Calculated properties

compound; symmetry; case; functional; result; lab value
BiSF; P6₃/mmc; -; DFT-r2SCAN; "EFG tensor eigenvalue Vzz for S 2.46 ×10²¹ V/m²; asymmetry parameter η of the S EFG tensor 0.00; absolute value of the nuclear quadrupole coupling constant of sulfur 4.12 MHz; highest NQR transition frequency for S 2.06 MHz"; -
ordered TiGe₀.₅Si₀.₅; P2₁/m; -; DFT-r2SCAN; "elastic stiffness constant C44 139 GPa; elastic stiffness constant C55 87.0 GPa; elastic stiffness constant C66 79.9 GPa; elastic stiffness constant C15 3.9 GPa; elastic stiffness constant C25 1.2 GPa; elastic stiffness constant C35 2.1 GPa"; -
MnNi₃; P6₃/mmc; -; rev-vdW-DF2; "electronic DOS in a window of about ±0.2 eV centered on the Fermi energy 1.300 states/eV per atom; spin polarisation near the Fermi level -11.29 %; maximum spin magnetic moment on a single atom 3.144 Bohr magnetons"; MnNi3 (alloy, Pm-3m): ordered moment = 3.2 μB (for Mn, Neutron diffraction)
ordered Ta₂.₅Nb₂.₅Ir; C2/m; -; DFT-r2SCAN; "bare intraband plasma frequency ħω_p 4.29 eV; lowest principal unscreened plasma frequency 4.13 eV; energy of the lowest plasmon mode 22.72 eV; localized surface plasmon resonance quality factor −ε1/ε2 at 633 nm 0.30; αs (opaque sample) 33 %; luminous transmittance of a 10 nm thick film 17 %"; -
Zr₆CoAu₂; P6̄2m; -; DFT-r2SCAN; D(EF) 1.29 per eV per atom; -
CaTl₃; Pm3̄m; -; DFT-r2SCAN; "perceptual lightness L* 94; CIELAB a* 0.00; b* coordinate in CIELAB colour space 3; C* 3"; -
BaMnNiAs2; I-4m2; -; DFT-r2SCAN; incompressibility 58 GPa; -
Y₄Mg₂C; Cmmm; -; DFT-r2SCAN; "EFG tensor eigenvalue Vzz for Mg -0.77 ×10²¹ V/m²; asymmetry parameter η of the Mg EFG tensor 0.18; absolute value of the nuclear quadrupole coupling constant of magnesium 3.72 MHz; highest NQR transition frequency for Mg 1.11 MHz; EFG tensor eigenvalue Vzz for C -0.71 ×10²¹ V/m²; asymmetry parameter η of the C EFG tensor 0.52"; -
Ca2HgZnTe4; R3m; -; DFT-r2SCAN; heat of formation -0.9 eV atom⁻¹; -
CaAu₂; P6/mmm; -; DFT-HSE06; theoretical energy band gap 0.0 eV; -
Ba₅Zn₄Ga; P4/mmm; -; DFT-PBEsol; electronic DOS in a window of about ±0.2 eV centered on the Fermi energy 0.705 states/eV per atom; -
Ir₃Si(110)/MnPt(110) stack; -; -; r2SCAN+rVV10; "work per unit area to separate the interface into two free surfaces 5.21 J/m2; minimum distance across the interface d_min 2.54 Å; work function difference (Ir₃Si minus MnPt) 0.76 eV"; -
SrCaCu2H6; C2/c; -; r2SCAN shifted to the HSE06 gap; "long-wavelength refractive index 2.25; high-frequency dielectric constant 5.06; n at 589 nm 2.48; birefringence Δn at long wavelengths 0.154; 589 nm birefringence 0.324; optical absorption edge at 1 μm⁻¹ (direct transitions only) 2.23 eV"; -
CsCl-type ruthenium monoaluminide; -; -; vdW-DF2; atomic volume 14 A^3/atom; volume = 13.39 Å³/atom (diffraction)
ThZn2; P6/mmm; -; DFT-r2SCAN; "percent change in lattice parameter a per 1% change in volume 0.14; percentage lattice strain Δc/c at 1% volume dilatation 0.72"; -
Sr₈CoMn₂N₈; C2/m; -; DFT-r2SCAN; heat of formation -0.9 eV atom⁻¹; -
Cs₅Nb₂S₄Cl₉; Immm; -; r2SCAN+rVV10 shifted to the HSE06 gap; "theoretical optical absorption onset relative to Eg 0.70 eV; optical absorption edge at 10 μm⁻¹ (direct transitions only) 3.45 eV; absorption coefficient at 589 nm from direct transitions 0.00 per μm; ideal solar conversion efficiency of a 0.5 micron thick PV cell without phonon-assisted absorption 2.0 %"; -
thorium monotelluride; Fm3̄m; -; r2SCAN+rVV10; total magnetic moment per atom 0.0 Bohr magnetons per atom; -
P-3m1 La2O3(0001) on R-3m BaSiF6(11-20); -; -; r2SCAN+rVV10; "work per unit area to separate the interface into two free surfaces 0.75 J/m2; minimum distance across the interface d_min 2.49 Å; interface dipole Δ -0.53 eV"; -
LiCu₂Ge; Fm3̄m; -; DFT-r2SCAN; "rms group velocity of electrons at the Fermi energy 11.29 10⁵ m/s; ħω_p,a 7.78 eV; ωp,b 7.78 eV; c-axis plasma frequency 7.78 eV"; -
FrVTeO₆; Imma; -; DFT-r2SCAN; electronic band gap at the r2SCAN level without SOC 1.94 eV; -
A15 vanadium-gallium; -; -; PBE+D3; heat of formation -0.2 eV atom⁻¹; -
CrMo₄Ni; P3m1; -; SevenNet-0 (machine-learned potential); lowest ω_opt(Γ) (< 0 if imaginary) 32.68 1/cm; -
PbTb5Te5; C2/m; (101) surface; r2SCAN+rVV10; surface formation energy 0.6 J/m2; -